Experiment gives ZnH10C6S2N4O8 (P-1, Z = 1, 298 K, diffraction) a unit cell volume of 312.1 Å³.
Experiments find that CuSiO3 (R-3, hexagonal axes, Z = 18, diffraction) has a unit cell volume of 1395 Å³.
Experiment gives Na4PuO5 (I4/m, 20 atoms per cell, 295 K) a unit cell volume of 261.1 Å³.
Experiments find that DyCoC6N6O4 (Cmcm, Z = 4, 300 K, diffraction) has a unit cell volume of 1235 Å³.
Experiments find that S (rhombohedral S6, R-3, 18 atoms per cell, hexagonal axes) has a unit cell volume of 433.8 Å³.
Experiments find that RbVF3 (Pm-3m, Z = 1) has a unit cell volume of 72.51 Å³.
Experiments find that Ni (fcc, Fm-3m, 4 atoms per cell, 298 K) has a unit cell volume of 43.24 Å³.
Experiments find that Cs3AuO (P63/mmc, Z = 2, diffraction) has a unit cell volume of 374.9 Å³.
Experiments find that Hg3Se2F2 (cubic, I213, Z = 4) has a unit cell volume of 590 Å³.
Experiments find that Rb2GeF6 (hexagonal, Rb2MnF6 type, P63mc, Z = 2) has a unit cell volume of 294.3 Å³.
Experiment gives C2H8AsO6N (P21/c, Z = 4, 293 K, diffraction) a unit cell volume of 660.5 Å³.
Experiment gives CoFe (CsCl type, Pm-3m, Z = 1) a unit cell volume of 23.32 Å³.